Task: estimate the r2SCAN with HSE06 band edges result for largely disordered TlW on amorphous ZrO2 with 4.5 O/nm² between them (remark: a learned potential made the glass; doubtful).
Answer: hole barrier 3.524 eV

Q: What does QSGW with the vertex give for ZnMgO₂ (I4₁/amd)?
A: The band gap by QSGW with the vertex is 5.16 eV and the least direct gap by QSGW with the vertex is 6.35 eV.
When Mg0.5Zn0.5O (alloy) is measured, the band gap is 4.5 eV (film, metastable solid solution). When ZnMgO2 (alloy, P63mc) is measured, the band gap is 4.5 eV (film).

Task: estimate the r2SCAN meta-GGA result for a neutral Ga vacancy (site 2 of 3) in InGa2As3 (Pmm2) (24-atom cell).
Answer: calculated widest gap near the Fermi level 0.264 eV and calculated gap between filled and empty levels 0.000 eV

Q: What does r2SCAN meta-GGA give for the (100) surface of DyMoB4 (Pbam) (ending in B (out of DyMoB) over B, DyMoB (out of DyMoB2) and B)?
A: The surface energy is 2.91 J/m2.

Task: estimate the r2SCAN+U result for CaV₂P₄O₁₄ (P1̄).
Answer: elastic constant (C45) 21.2 GPa, elastic constant (C46) 5.0 GPa and elastic constant (C56) 17.1 GPa

Q: What does r2SCAN+U give for UKRb₂Br₆ (C2/m)?
A: The volume is 40.9 Å³/atom.

Task: estimate the optB86b-vdW result for ZrY₂N₃ (P3̄m1).
Answer: density of states within about 0.2 eV of the Fermi level 0.193 states/eV per atom

Task: estimate the M05 result for C₆H₁₆I₂N₂Pd (C2/c) (external pressure of 3 GPa).
Answer: calculated smallest direct gap 3.510 eV

Q: What does DFT (PBEsol) give for Cs2CaCl2I2 (I4/mmm) (+3% uniaxial strain along [100]) (remark: without LO-TO splitting)?
A: The top optical phonon is 259 cm-1.

Q: What does r2SCAN meta-GGA give for KCu₂S₂O₁₀H₂ (C2/m)?
A: The electrons per atom (filled shells, S 3p) is 1.2, the band centre from the valence band top (filled shells, S 3p) is -6.70 eV, the electrons per atom (filled shells, O 2p) is 4.9 and the band centre from the valence band top (filled shells, O 2p) is -3.64 eV.

Q: What does optB88-vdW give for ThCaRb₂S₄ (P2/m)?
A: The volume is 28.8 Å³/atom.

Task: estimate the r2SCAN+U result for NiGd₂BaO₅ (Immm).
Answer: field gradient Vzz (Ba) -10.3 ×10²¹ V/m², field gradient's asymmetry (Ba) 0.90, quadrupole coupling size (Ba) 58.7 MHz, highest NQR line (Ba) 33.0 MHz, field gradient Vzz (Gd) -13.8 ×10²¹ V/m² and field gradient's asymmetry (Gd) 0.48

Q: What does r2SCAN meta-GGA give for PdTe₂ (Pnnm) (keeping the NiTe₂ lattice)?
A: The lowest optical phonon at the zone centre (negative if imaginary) is 14.13 cm⁻¹.

Task: estimate the r2SCAN meta-GGA result for a (1 0 0)-oriented surface of HfCa₂O₄ (Pbam) (d_slab = 8.5 Å).
Answer: surface electron affinity 3.13 eV

Task: estimate the r2SCAN+rVV10 result for PaAcCa₂P₄ (P2/m).
Answer: volume 25.9 Å³/atom

Q: What does DFT (PBEsol) give for La₂AsBi (Imma)?
A: The energy of formation is -1.26 eV/atom.

Q: What does r2SCAN meta-GGA give for MgBaAsF (P4/nmm)?
A: The mean on site force constant (Ba) is 84 N/m, the mean on site force constant (Mg) is 94 N/m, the mean on site force constant (As) is 99 N/m and the mean on site force constant (F) is 56 N/m.

Task: estimate the PBEsol+D3(BJ) result for Al₃NP₂ (Imm2).
Answer: lowest optical phonon at the zone centre (negative if imaginary) 130.0 cm⁻¹

Q: What does HSE06 hybrid DFT give for Ga₃PAs₂ (Imm2)?
A: The calculated band gap is 1.82 eV.

Task: estimate the r2SCAN meta-GGA result for Yb2FeS4 (Fd-3m).
Answer: energy of formation -1.63 eV/atom

Task: estimate the HSE06, as a correction to r2SCAN+rVV10 result for the (100) surface of ZrSiO4 (I41/amd).
Answer: surface ionisation energy by HSE06 8.99 eV and surface electron affinity by HSE06 2.50 eV

Task: estimate the r2SCAN meta-GGA result for GaMnFe₂ (P4/mmm).
Answer: energy of formation -0.11 eV/atom

Q: What does r2SCAN meta-GGA give for AlPd₅ (P6̄2m)?
A: The plasma frequency is 4.55 eV, the rms Fermi velocity is 4.03 ×10⁵ m/s, the resistivity times mean free path is 11.7 ×10⁻¹⁶ Ω m², the lowest plasma frequency is 4.34 eV, the highest plasma frequency is 4.65 eV and the resistivity times mean free path along best axis is 10.5 ×10⁻¹⁶ Ω m².

Task: estimate the r2SCAN meta-GGA result for Ce4Y2O11 (P-4m2).
Answer: electron mass (in the ab plane) 9.5 m_e

Task: estimate the r2SCAN meta-GGA result for eta-Al₂NiTi₃O.
Answer: plasma energy 1.8 eV, root mean square Fermi speed 0.17 ×10⁶ m/s, states of both spins at Fermi level 0.53 per eV per atom, electron phonon coupling lambda 0.40, transport electron phonon coupling 0.40 and phonon energy below which half of the transport coupling lies 25 meV

Q: What does r2SCAN meta-GGA give for chalcopyrite AlAgS₂ (+1.2% isotropic strain within the (001) plane)?
A: The strain normal to the (001) plane is -1.793 %.

Task: estimate the WC result for Nb2AuC (R-3m) (remark: doubtful: it includes the strain energy of another functional's geometry).
Answer: energy of formation -0.49 eV/atom

Task: estimate the r2SCAN+rVV10 result for Sn(100) grown on RbGeI₃(110) (remark: this method failed a lab check: work of separation).
Answer: work of separation 0.29 J/m²

Q: What does r2SCAN meta-GGA give for Pb₂GaFe₃ (P6/mmm)?
A: The net moment is 0.00 μB/atom.

Q: What does r2SCAN + spin-orbit coupling give for holes in BiP3O9 (C2221) (remark: The holes are so heavy that they may hop rather than move in bands, which the calculation assumes)?
A: The Seebeck coefficient at 900 K (doping 1e+18 per cm³) is 842 μV/K, the Seebeck coefficient at 900 K (doping 1e+19 per cm³) is 644 μV/K, the Seebeck coefficient at 900 K (doping 1e+20 per cm³) is 445 μV/K and the Seebeck coefficient at 900 K (doping 1e+21 per cm³) is 243 μV/K.

Q: What does r2SCAN meta-GGA give for Cu₂BaP₂S₆ (P1̄)?
A: The elastic constant (C45) is -2.0 GPa, the elastic constant (C46) is -1.4 GPa and the elastic constant (C56) is -2.7 GPa.

Task: estimate the r2SCAN+U and HSE06 result for WInO₄ (P2₁/c).
Answer: highest polar longitudinal frequency 734 cm-1